Simulation summary

r2SCAN+D3(BJ) gives TaW3S7Se (space group Pm) a lattice constant a of 5.588 Å, a lattice constant b of 3.226 Å and a lattice constant c of 12.37 Å. HSE06 hybrid DFT predicts that Pb (space group Fm3̄m, cubic) has a lattice constant a of 4.979 Å. When Pb (Fm-3m) is measured, a = 4.95 Å (fcc (A1), 293 K, 99.999% purity, X-ray diffraction). r2SCAN meta-GGA gives strontium ruthenium phosphide (SrRuP) (space group P4/nmm, tetragonal) a lattice constant a of 4.019 Å, a lattice constant c of 9.086 Å, a density of 4.970 g/cm³, a mean distance to the nearest neighbour of 2.624 Å, a shortest distance from P to its first shell of neighbours of 2.328 Å and a longest distance from P to its first shell of neighbours of 2.328 Å. r2SCAN meta-GGA gives RhSn intermetallic (space group Pnma, orthorhombic) ((100) in-plane biaxial strain of -1.2%) a lattice constant a of 5.903 Å, a lattice constant b of 3.858 Å, a lattice constant c of 6.528 Å, a density of 9.902 g/cm³, a mean distance to the nearest neighbour of 2.651 Å and a shortest distance from Rh to its first shell of neighbours of 2.651 Å. r2SCAN meta-GGA gives Zn substituting for Ir in MoIr3 (space group P63/mmc) (1 in 18) a lattice constant a of 5.499 Å, a lattice constant c of 4.392 Å, a mean distance from the doped site to its 12 nearest neighbours of 2.735 Å and a change in volume per atom of -0.067 %. r2SCAN meta-GGA predicts that Al4SnSiSe2 (space group I-4) has a lattice constant a of 5.833 Å, a lattice constant c of 11.81 Å, a density of 3.410 g/cm³ and a mean distance to the nearest neighbour of 2.486 Å. r2SCAN meta-GGA gives Ga₃PAsSb (space group C222, orthorhombic) a lattice constant a of 5.750 Å, a lattice constant b of 17.25 Å, a lattice constant c of 5.751 Å, a density of 5.085 g/cm³ and a mean distance to the nearest neighbour of 2.456 Å. rev-vdW-DF2 predicts that Hf₂WS₂Se₄ (space group P3m1, trigonal) (uniaxially strained by -1.2% along [11̄00]) has a lattice constant a of 3.449 Å, a lattice constant c of 19.79 Å, a density of 7.437 g/cm³, a mean distance to the nearest neighbour of 2.590 Å, a shortest distance from W to its first shell of neighbours of 2.481 Å and a longest distance from W to its first shell of neighbours of 2.497 Å. r2SCAN meta-GGA gives Mg₂Zn₂SeTe₃ (space group Cm, monoclinic) a lattice constant a of 14.52 Å, a lattice constant b of 4.345 Å, a lattice constant c of 7.565 Å, a density of 4.534 g/cm³, a mean distance to the nearest neighbour of 2.602 Å and a β of the conventional cell of 100.2 °. r2SCAN meta-GGA gives the As_Se defect (2-fold site) in Ga₅P₃Se₃ (space group Pm, monoclinic) (1/9 substitution) a lattice constant a of 3.833 Å, a lattice constant b of 11.64 Å, a lattice constant c of 5.519 Å, a mean distance from the doped site to its 2 nearest neighbours of 2.382 Å and a change in volume per atom of 0.005 %. r2SCAN meta-GGA gives LaPtIn₄Ga₂ intermetallic (space group P4/mmm, tetragonal) ((001) in-plane biaxial strain of +1.5%) a lattice constant a of 4.661 Å, a lattice constant c of 8.559 Å, a density of 8.330 g/cm³, a mean distance to the nearest neighbour of 2.774 Å, a shortest distance from Ga to its first shell of neighbours of 2.392 Å and a longest distance from Ga to its first shell of neighbours of 2.392 Å. r2SCAN meta-GGA gives PbCd₅S₄Se₂ (space group P3m1, trigonal) a lattice constant a of 4.233 Å, a lattice constant c of 21.61 Å, a density of 5.226 g/cm³ and a mean distance to the nearest neighbour of 2.600 Å. r2SCAN meta-GGA gives the Ag_Cd defect (site 2 of 2) in actinium cadmium bismuth oxide (AcCd₂BiO₆) (space group R3, rhombohedral) (1/6 substitution) a lattice constant a of 5.845 Å, a lattice constant c of 15.41 Å, a mean distance from the doped site to its 6 nearest neighbours of 2.336 Å and a change in volume per atom of -0.283 %. HSE06 hybrid DFT predicts that calcium nitride (CaN₆) (space group Fddd, orthorhombic) has a lattice constant a of 5.935 Å, a lattice constant b of 11.10 Å, a lattice constant c of 11.45 Å, a density of 2.187 g/cm³, a mean distance to the nearest neighbour of 1.367 Å and a shortest distance from Ca to its first shell of neighbours of 2.556 Å. In experiments on it, a = 5.954, b = 11.036, c = 11.331 Å (single crystal, single-crystal X-ray diffraction, on the paper's own axes) and the density is 2.2 g/cm³. r2SCAN meta-GGA predicts that Zr2CoNiSi2 (space group C2/m) (-0.75% uniaxial strain along [100]) has a lattice constant a of 9.556 Å, a lattice constant b of 3.612 Å, a lattice constant c of 5.090 Å, a density of 6.735 g/cm³, a mean distance to the nearest neighbour of 2.461 Å and a shortest distance from Co to its first shell of neighbours of 2.324 Å. r2SCAN meta-GGA predicts that Ti5Pd (space group P4/mmm) has a lattice constant a of 2.918 Å, a lattice constant c of 11.77 Å, a density of 5.731 g/cm³, a mean distance to the nearest neighbour of 2.819 Å and a shortest distance between two atoms of 2.771 Å.